Within r2SCAN meta-GGA, the (0 0 1) facet of orthorhombic BaZn₂As₂ (outermost layer Ba, subsurface As, from the bulk band edges) is found to have a surface ionization potential (IP) of 3.0 eV.
The (1 0 0) facet of Fe₂O₃ (iron(III) oxide) (space group C2/m) was studied in r²SCAN+U+rVV10, where its surface ionization potential (IP) equals 6.3 eV. When Fe2O3 (hematite (alpha, corundum type), R-3c) is measured, the surface ionisation energy is 6.6 eV (film, photoelectron spectroscopy).
The (101̄0) facet of 8H-zinc sulphide (outermost layer Zn₃S₃, subsurface Zn₃S₃, from the bulk band edges) was studied in r2SCAN meta-GGA, where its surface ionization potential (IP) equals 6.5 eV. Experiment gives ZnS (phase not stated) a surface ionisation energy of 7.5 eV (photothreshold).
A sheet of HfZrS2Te2 (space group Cm) (2 layers) was studied in HISS, where its surface ionization potential (IP) equals 5.5 eV.